Computed values

compound	space group	system	method	result	experiment
MgGeN₂ (magnesium germanium nitride)	R3m, No. 160	biaxial ε_∥ = -2.4%, (0001) plane	r2SCAN meta-GGA	calculated band gap 0.81 eV	MgGeN2 (Pna21): band gap 4.28 eV (film, optical transmittance)
fluorite-type silica	-	-	BKS (force field)	volume 6.8 Å³/atom	SiO2 (P3221): volume 13.03 Å³/atom (diffraction)
BrClFRb	P4mm, No. 99	-	r2SCAN meta-GGA	density 3.20 g/cm³; energy above competing phases 15 meV/atom; cohesive energy 2.60 eV/atom	-
HfPtS₂Se₂	Pm, No. 6	nanosheet, N = 2 layers	optB88-vdW	cleavage energy 0.46 J/m2	-
Co₅O₈	Imm2, No. 44	-	r²SCAN+U	density 5.44 g/cm³; energy above competing phases 101 meV/atom	-
AsGa₂KMn	P4/nmm, No. 129	double counting: fixed, kelvin: 600	PBEsol+DMFT at 600 K with a fixed double counting, paramagnetic	paramagnet's gap by DMFT 0.0 eV; paramagnet's largest lasting local moment along one axis by DMFT 3.8 μB; largest instantaneous local moment along one axis by DMFT 3.93 μB	-
Hg₂Te₃Zn	Imm2, No. 44	-	PET-OMAD-S+D3(BJ) (machine-learned potential)	lowest optical phonon at the zone centre (negative if imaginary) 16.80 cm⁻¹	-
CuAu-ordered AlAs₂Ga	P-4m2, No. 115	-2.4% [001] uniaxial strain	DFT (PBEsol)	elastic constant C33 103.6 GPa; elastic constant C44 54.01 GPa; energy relative to the unstrained cell 3.007 meV/atom; uniaxial stress, positive in tension -1.706 GPa; Poisson's ratio (Hill average) 0.263; longitudinal speed of sound in a polycrystal 5.313 km/s	-
BrN₂SmTh	P3m1, No. 156	temperature: 300	Boltzmann equation in PBEsol	mean lattice thermal conductivity at 300 K by the Boltzmann equation in PBEsol 7.45 W/(m K); lattice thermal conductivity in its worst direction at 300 K by the Boltzmann equation in PBEsol 1.98 W/(m K); ratio of the best direction's lattice thermal conductivity to the worst's at 300 K by the Boltzmann equation in PBEsol 5.14; mean width of the phonons, as a share of their frequency, at 300 K by the Boltzmann equation in PBEsol 1.2 %; share of the lattice thermal conductivity that is tunnelling between modes at 300 K by the Boltzmann equation in PBEsol 1 %	-
SiC (silicon carbide)	Cmmm, No. 65	under +4.5% shear between [010] and [100]	r²SCAN+D3(BJ)	energy relative to the unstrained cell 1.316 meV/atom; shear stress 0.696 GPa	-
Fe₂Se₄Si	P-42m, No. 111	-	r2SCAN meta-GGA	magnetic moment 0.00 μB/atom	-
LuOCl (lutetium oxychloride)	Pmmn, No. 59	-	r2SCAN meta-GGA	electronic permittivity by r2SCAN 3.22	-